crystal, space group, system, experiment, functional, calculated VBM–CBM gap [eV]
CdZnSe2, R3m, "+2% biaxial strain in the (0001) plane, other dimensions held", "unstrained CdZnSe2 (alloy, F-43m): band gap 2.1 eV (experimental value quoted from Adachi's 2009 compilation)", hybrid DFT (HSE06), 1.62
Mn2Co2IrPdAl2, P-4m2, -, -, DFT (r2SCAN), 0.00
orthorhombic BaCaBe4P4, #65, -, -, hybrid DFT (HSE06), 1.25
triclinic C9H8INO2S, #2, external pressure of 6 GPa, -, r2SCAN50+SOC, 5.48
monoclinic Ca2Fe7O11, #12, -, -, hybrid DFT (HSE06), 0.75
Zr(H2PO4)(PO4)·2H2O, P21, -, -, r2SCAN+rVV10, 5.31
orthorhombic PuBr3Cl, #74, -, -, hybrid DFT (HSE06), 1.73
tetragonal HfPtCu, #107, -, -, DFT (r2SCAN), 0.00